| crystal | space group | case | measured | method | volume [Å³/atom] |
|---|---|---|---|---|---|
| V₃W | Immm | - | - | r²SCAN | 13.9 |
| Be₆S₅O | P31m | -0.8% equibiaxial strain in (0001) | - | r2SCAN+D3(BJ) | 12.6 |
| CaNi₃CoO₈ | R3̄m | - | - | r2SCAN+U | 11.5 |
| AgHg₂AlS₄ | Ama2 | - | - | HSE06 | 24.0 |
| SrCaZn₂Cl₈ | I4̄ | - | - | PET-MAD-S 1.6 (machine-learned potential) | 24.4 |
| YScInN₃ | I4mm | +1.6% equibiaxial strain in (001) | - | PET-OMat-S (machine-learned potential) | 13.4 |
| Ba2NAt | R-3m | - | - | r2SCAN+rVV10 | 32.3 |
| L12 NbRh₃ | - | -2% equibiaxial strain in (111) | unstrained NbRh3 (Pm-3m): volume 14.43 Å³/atom (diffraction) | HISS | 13.7 |